compound; symmetry; experiment; method; remark; result
SbPoCl; P63mc; -; HSE06; -; "calculated least direct gap 0.78 eV; calculated band gap with spin-orbit coupling 0.18 eV; calculated least direct gap with spin-orbit coupling 0.19 eV"
RbNaZrO3; C2/c; -; HSE06; -; "calculated least direct gap 5.42 eV; calculated band gap with spin-orbit coupling 5.35 eV"
monoclinic U2Tm3O10; C2/m; -; HSE06; 4f levels left out; calculated least direct gap 1.76 eV
triclinic Bi4O7; P-1; band gap 1.89 eV (optical gap quoted from earlier work), band gap 1.82 eV (powder, UV-vis diffuse reflectance); GW (G₀W₀@r2SCAN); -; "calculated least direct gap 2.54 eV; quasiparticle weight at valence top 0.75; quasiparticle weight at conduction bottom 0.78; calculated band gap with spin-orbit coupling 2.35 eV; calculated least direct gap with spin-orbit coupling 2.50 eV"